Computed values

At the r2SCAN+rVV10 level, TaTe2 (space group R3m) shows a shear modulus of 25.2 GPa, a Young's modulus of 61.3 GPa, a Poisson ratio of 0.22, a density of 8.75 g/cm³, a hydrostatic bulk modulus of 29.6 GPa and a universal anisotropy index of 2.3. Measurements on TaTe2 (phase not stated) find a density of 9.4 g/cm³ (monoclinic).

At the r2SCAN+rVV10 level, C6H3CsN2O6 (space group P-1, #2) shows an elastic constant (C24) of -7.0 GPa, an elastic constant (C25) of -6.0 GPa, an elastic constant (C26) of -3.8 GPa, an elastic constant (C34) of 6.3 GPa, an elastic constant (C35) of -14.7 GPa and an elastic constant (C36) of -4.1 GPa.

At the r2SCAN with spin–orbit coupling level, Co5Hf4Mg (space group P4/mmm, #123) shows a magnetic anisotropy constant of 1.86 MJ/m³ and a magnetic anisotropy energy of 0.36 meV per magnetic atom.

At the PBEsol level, AlCaSi (space group I41md, #109) shows a lowest optical phonon at the zone centre (negative if imaginary) of 118.0 cm⁻¹, a resistivity from phonons at 300 K (in the basal plane) of 99.34 μΩ cm, a resistivity from phonons at 300 K (along c) of 106.2 μΩ cm, an electron-phonon coupling constant λ of 1.357 and an electrons' mean free path at 300 K of 2.084 nm.

According to r2SCAN, O7Si2SrZr (space group C2, #5) has a powder d of 1.46 pm/V, a largest d with pump and harmonic polarised alike of 2.03 pm/V and a Miller ratio of 0.139 pm/V.

According to r2SCAN shifted to the HSE06 gap, CaIrO6Si (space group P-31c, #163) has a refractive index at long wavelengths of 2.41, an electronic permittivity of 5.82, a refractive index at 589 nm of 3.19, a birefringence at long wavelengths of 0.457, a birefringence at 589 nm of 1.798 and an onset of direct absorption at 1 per μm of 1.82 eV.

According to r2SCAN, Sr-åkermanite (distrontium magnesium disilicate) (space group P-421m, #113) has a hole mass (in the ab plane) of 18 m_e and a hole mass (along c) of 1.7 m_e.

According to r2SCAN, AuMn2 (space group I4/mmm, #139) has an interband ε2 (0.5 eV) of 8.4, an interband ε2 (0.75 eV) of 6.9, an interband ε2 (1 eV) of 7.2, an interband ε2 (1.25 eV) of 14, an interband ε2 (1.5 eV) of 15 and an interband ε2 (2 eV) of 19.

At the r2SCAN level, caesium hexafluorogermanate (space group Fm-3m, #225) shows a volume of 20.1 Å³/atom. Measurements on it find a volume of 20.18 Å³/atom (diffraction).

According to r2SCAN, LaSSe (space group P21/c, #14) has a density of 5.62 g/cm³, an energy above competing phases of -15 meV/atom and a cohesive energy of 5.24 eV/atom.

According to LDA, rhombohedral antimony tritelluride (+1.6% uniaxial strain along [1-100], other dimensions held) has a lowest optical phonon at the zone centre (negative if imaginary) of 50.22 cm⁻¹.

At the r2SCAN level, LaP4Ru4Y (space group P4/mmm, #123) shows a mean interband ε2 from 800 to 2500 nm of 19.

According to r2SCAN, AuCu7 (space group Fm-3m, #225) has a bulk modulus of 161 GPa.

According to r2SCAN-L, PbPt4Te3 (space group Pm) has a net moment of 0.00 μB/atom.

At the r2SCAN+rVV10 with HSE06 band edges level, the V_{Li} defect in Cl19LiNb6 (space group Pmma, #51) (in the growth that favours it most) shows a formation energy with Fermi level at valence band top (charge 0) of 1.05 eV and a formation energy with Fermi level at valence band top (charge -1) of 1.30 eV.

At the r2SCAN+rVV10 shifted to the HSE06 gap level, Na2ErYTe4 (space group P2/m) (remark: 4f levels left out) shows a calculated onset above band gap of 1.07 eV, an onset of direct absorption at 10 per μm of 2.99 eV, a direct absorption at 589 nm of 0.0077 per μm and an efficiency of an ideal solar cell 0.5 μm thick by direct absorption of 3.8 %.

According to r2SCAN, CuFSeSr (space group P4/nmm, #129) has a quadrupole coupling size (Cu) of 0.208 MHz, a highest NQR line (Cu) of 0.104 MHz, a field gradient Vzz (Se) of 0.22 ×10²¹ V/m², a field gradient's asymmetry (Se) of 0.00, a field gradient Vzz (F) of 0.87 ×10²¹ V/m² and a field gradient's asymmetry (F) of 0.00.

According to r2SCAN+U, AmO3Pu (space group Pnma, #62) has a sizes of spin moments (with spin-orbit coupling, Pu) of 3.83 μB, a sizes of spin moments (with spin-orbit coupling, Am) of 5.60 μB and a net spin moment (with spin-orbit coupling) of 10.70 μB per formula unit.

At the r2SCAN level, Ga2Ti9Zn (space group P4/mmm, #123) shows an energy of formation of -0.27 eV/atom.

According to HSE06, a (010) film of TiTaO4 (about 11 Å thick (on the ordered crystal's own axes)) (remark: doubtful) has an electron affinity of 3.53 eV.

At the r2SCAN level, Sr2RuIrO6 (space group R-3) shows an electrons per atom (filled shells, Ru 4d) of 5.8, a band centre from the valence band top (filled shells, Ru 4d) of -4.55 eV, an electrons per atom (filled shells, Ir 5d) of 6.8, a band centre from the valence band top (filled shells, Ir 5d) of -3.42 eV, an electrons per atom (filled shells, O 2p) of 5.0 and a band centre from the valence band top (filled shells, O 2p) of -4.28 eV.

According to r2SCAN with spin–orbit coupling, AlB3Fe10 (space group Fm-3m, #225) has a spin magnetisation of 1.83 T.

According to r2SCAN+U, manganese(II) sulfite (space group R-3, #148) (at 300 K) has a cubic forces at classical thermal displacements percent of harmonic of 14, a four phonon percent of heat carrying phonons scattering of 8 and a tunnelling percent of conductivity of 20.

According to r2SCAN with spin–orbit coupling, IrSbS (space group Pca21) (remark: The undoped crystal's own electrons and holes change the coefficient by 10 μV/K or more up to 10¹⁸ per cm³ at 900 K, and the second set's often at heavier doping and lower temperature too. Those values hang on the gap, and on giving electrons and holes the same relaxation time. r2SCAN usually makes a gap too narrow. HSE06 gives these bands a gap of 1.79 eV) has a undoped Seebeck coefficient (900 K) of -276 μV/K.